First-principles data

chalcopyrite ZnGeP2 in I-42d
functional: vdW-DF2
elastic stiffness constant C33: 98.6 GPa
elastic stiffness constant C44: 54.4 GPa
elastic stiffness constant C66: 53.0 GPa

Sr2CaBN3 in P4/mmm
functional: PBEsol
elastic stiffness constant C33: 105.9 GPa
elastic stiffness constant C44: 10.39 GPa
ν (Hill average): 0.345

Ga2N2NbZr3 in P3m1, no. 156
functional: PBEsol
elastic stiffness constant C33: 253.8 GPa
elastic stiffness constant C44: 114.2 GPa
ν (Hill average): 0.262
longitudinal sound velocity vl (polycrystalline): 6.296 km/s
isotropic aggregate VS: 3.576 km/s
ΘD (elastic): 477.2 K

IrB (iridium monoboride) in P6_3/mmc, no. 194
functional: PBEsol
elastic stiffness constant C33: 375.7 GPa
elastic stiffness constant C44: 182.9 GPa
ν (Hill average): 0.317
longitudinal sound velocity vl (polycrystalline): 5.731 km/s
isotropic aggregate VS: 2.969 km/s
ΘD (elastic): 454.0 K

cubic Laves phase Mo2Zr
functional: revTPSS
elastic stiffness constant C33: 277 GPa
elastic stiffness constant C44: 70.5 GPa
elastic stiffness constant C66: 70.5 GPa

1T-tin disulfide
functional: SCAN
elastic stiffness constant C33: 19.2 GPa
elastic stiffness constant C44: 5.7 GPa
elastic stiffness constant C66: 48.5 GPa
experiment: C33 = 39 GPa (2H (also labelled 1T), trigonal berndtite, single crystal, 295 K, rho*v_L^2 from time-domain Brillouin scattering velocity)

F6InSb in R-3, no. 148
functional: PBEsol
elastic stiffness constant C33: 35.48 GPa
elastic stiffness constant C44: 20.01 GPa
ν (Hill average): -0.006
longitudinal sound velocity vl (polycrystalline): 2.522 km/s
isotropic aggregate VS: 1.789 km/s
ΘD (elastic): 220.9 K

AgAlZr in P6_3/mmc, no. 194
functional: PBEsol
elastic stiffness constant C33: 140.8 GPa
elastic stiffness constant C44: 58.22 GPa
ν (Hill average): 0.285
longitudinal sound velocity vl (polycrystalline): 5.302 km/s
isotropic aggregate VS: 2.907 km/s
ΘD (elastic): 367.6 K